Simulation summary

Task: estimate the DFT (PBEsol) result for a neutral zinc vacancy defect in ThCr2Si2-type BaZn2As2 (periodic cell with 25 atoms).
Answer: average outward displacement of the defect's nearest neighbors 0.020 Å and maximum atomic displacement in the host lattice 0.138 Å

Q: What does DFT (r2SCAN) give for LiScCuGa (F-43m)?
A: The crystal density is 5.12 g/cm³ and the E_compound − E_competing phases is 103 meV atom⁻¹.

Task: estimate the DFT (r2SCAN) result for MAX-phase Ti2GeC.
Answer: volume per atom 13 Å³ per atom

Measurements on Li2O (Fm-3m) find a static permittivity of 8.06 (by infrared reflectivity, on a single crystal).
Task: estimate the DFT (PBEsol) result for Li2O (Fm-3m, No. 225) (+1.6% (111) biaxial strain, out-of-plane dimension fixed).
Answer: static dielectric constant 8

As measured, unstrained AuSn (NiAs type, P63/mmc) has a = 4.322, c = 5.523 Å (298 K). As measured, unstrained AuSn (δ, NiAs type, P63/mmc) has a density of 11.74 g/cm³.
Q: What does DFT (PBEsol) give for yuanjiangite (AuSn) (-0.8% biaxial strain parallel to (11-20))?
A: The unit-cell parameter a is 4.320 Å, the c-axis lattice parameter is 5.490 Å, the crystal density is 11.71 g/cm³, the average nearest-neighbor distance is 2.799 Å, the min. Au–1NN distance is 2.745 Å and the d_max from Au to its first coordination shell is 2.859 Å.

When CaTe (Fm-3m) is measured, a = 6.358 Å (cubic) and the density is 4.33 g/cm³ (B1).
Q: What does DFT (PBEsol) give for rock-salt CaTe (Fm-3m, No. 225)?
A: The unit-cell parameter a is 6.292 Å, the crystal density is 4.472 g/cm³ and the average nearest-neighbor distance is 3.146 Å.

Q: What does DFT (r2SCAN) give for K2Ni3Te4 (Fmmm)?
A: The crystal density is 5.02 g/cm³, the E_compound − E_competing phases is 25 meV atom⁻¹ and the atomisation energy per atom is 3.27 eV per atom.

Task: estimate the DFT (PBE) result for Rb2Hg2PdBr8 (C2/m).
Answer: calculated VBM–CBM gap 1.5 eV

Q: What does hybrid DFT (HSE06) give for Tl2Ag2SnS4 (Ibam, No. 72)?
A: The calculated minimum direct band gap is 2.52 eV.

Q: What does HSE (33% exact exchange) defect and phase energies in mass action give for ZnTe containing 10^17.9 P atoms/cm³, grown at 750 °C and anion richness 0.55 (0 = anion-poor, 1 = anion-rich)?
A: The dopant supersaturation is -0.284 eV.

Task: estimate the r²SCAN+rVV10 result for HgCdGeSe4 (I-4).
Answer: volume per atom 26 Å³ per atom

Task: estimate the an independent-particle absorption spectrum (r²SCAN, shifted to HSE06's gap) result for CsLuO2 (I-42d) (gap: HSE06, wavelength: 589, thickness: 500).
Answer: constringence 40.0